First-principles data

When CaRuP [P4/nmm, No. 129] is calculated with r2SCAN, the volume is 18.5 Å³/atom.

When Fr2NaAcCl6 [Fm-3m] is calculated with HSE06, the volume is 36.2 Å³/atom.

When LaRh2Ga2 [P4/nmm, No. 129] is calculated with r2SCAN, the volume is 18.8 Å³/atom.

When K3In2As3 [Cmce, No. 64] is calculated with r²SCAN+rVV10, the volume is 30.8 Å³/atom. In the lab, K3In2As3 (Cmce) shows a volume of 31.15 Å³/atom (diffraction).

We ran r2SCAN on AgCu2In [P-6m2, No. 187] and found that its volume is 17.7 Å³/atom.

We ran r2SCAN on CaC4O4 [C2/c, No. 15] and found that its volume is 12.4 Å³/atom.

When La2WO6 [Ccce, No. 68] is calculated with PBE, the volume is 15.3 Å³/atom. As measured, La2WO6 (Pmn21) has a volume of 15.04 Å³/atom (298 K, diffraction).

When RbNaO [P6_3/mmc, No. 194] is calculated with r²SCAN+rVV10, the volume is 18.5 Å³/atom.

When C [R-3m, No. 166] (at 1 GPa) is calculated with optB88-vdW, the volume is 8.8 Å³/atom. Experiment gives C (Fd-3m) at ambient pressure a volume of 5.67 Å³/atom (323 K, diffraction).

We ran r2SCAN on zinc-blende CdSe [F-43m] and found that its volume is 28.9 Å³/atom. In the lab, CdSe (P63mc) shows a volume of 28.05 Å³/atom (diffraction).

We ran PET-OMAD-S (machine-learned potential) on GaAl2N3 [P3m1, No. 156] and found that its volume is 10.8 Å³/atom.

We ran PET-OMAD-S (machine-learned potential) on HfPtSi [Pnma, No. 62] and found that its volume is 15.8 Å³/atom. Measurements on HfPtSi (Pnma) find a volume of 15.91 Å³/atom (diffraction).

We ran r2SCAN on TlCu2S2 [Pnma, No. 62] and found that its volume is 18.6 Å³/atom. Experimentally, TlCu2S2 (I4/mmm) has a volume of 19.09 Å³/atom (diffraction).

When Cs2NaH [R-3m, No. 166] is calculated with r²SCAN+rVV10, the volume is 48.2 Å³/atom.

We ran r2SCAN on HfH [P6_3/mmc, No. 194] and found that its volume is 11.7 Å³/atom.

We ran PET-MAD-S 1.6 (machine-learned potential) on BAlP2 [P-4m2, No. 115] and found that its volume is 15.8 Å³/atom.

When KVTeO6 [Ima2] is calculated with r²SCAN+U, the volume is 14.5 Å³/atom.

We ran r2SCAN on Rb3Mn2P2F [I4/mmm, No. 139] and found that its volume is 25.2 Å³/atom.

When Sr(N3)Cl [P2_1/m, No. 11] is calculated with r²SCAN+rVV10, the volume is 16.6 Å³/atom.

We ran PBE on Y2ScIn3 [P-3m1, No. 164] and found that its volume is 25.4 Å³/atom.

We ran PBE on Ga3AlP4 [P-4m2, No. 115] and found that its volume is 20.9 Å³/atom.

When zinc-blende GaP [F-43m, No. 216] is calculated with PBE, the volume is 21.3 Å³/atom. As measured, it has a volume of 20.24 Å³/atom (diffraction).

When Ra4Cu3TeO12 [C2/m, No. 12] is calculated with r2SCAN, the volume is 15.2 Å³/atom.

We ran r2SCAN on BaBe2(BO3)2 [P-1, No. 2] and found that its volume is 11.2 Å³/atom. In the lab, BaBe2(BO3)2 (Fddd) shows a volume of 10.89 Å³/atom (diffraction).

When Li2Hg2GeTe5 [C2, No. 5] is calculated with HSE06, the volume is 32.2 Å³/atom.

We ran r²SCAN+rVV10 on Fr2PdBr4 [I4/mmm, No. 139] and found that its volume is 42.9 Å³/atom.

When rock-salt CsBr [Fm-3m, No. 225] is calculated with PBEsol, the volume is 46.7 Å³/atom.

When tetragonal CaC2 (+1.5% uniaxial strain along [110]) is calculated with PBEsol+D3, the volume is 15.5 Å³/atom. In the lab, unstrained CaC2 (P-1) shows a volume of 16.32 Å³/atom (diffraction).

When PtAu4 [I4/m, No. 87] is calculated with r2SCAN, the volume is 17.0 Å³/atom.

We ran r²SCAN+rVV10 on Sr2Ni3O8 [R-3m, No. 166] and found that its volume is 12.1 Å³/atom.

We ran PET-OMat-S (machine-learned potential) on cubic perovskite BaRuO3 [Pm-3m, No. 221] and found that its volume is 13.3 Å³/atom. When BaRuO3 (R-3m) is measured, the volume is 13.78 Å³/atom (diffraction).

We ran r2SCAN on TcH [Fm-3m, No. 225] and found that its volume is 8.0 Å³/atom.